formula	space group	case	functional	V/N [A^3/atom]	experiment
rhombohedral In₅GaAlN₇	#160	-	PBEsol	12	-
monoclinic SiO₂	#9	+0.8% biaxial strain in the (010) plane	mBEEF	16	unstrained SiO2 (Cc): volume 14.74 Å³/atom (diffraction)
orthorhombic Sc₂Ni₄BCSi₂	#38	-	PET-OMat-S (machine-learned potential)	12	-
hexagonal YPt₃	#194	-	r2SCAN	17	YPt3 (Pm-3m): volume 16.84 Å³/atom (diffraction)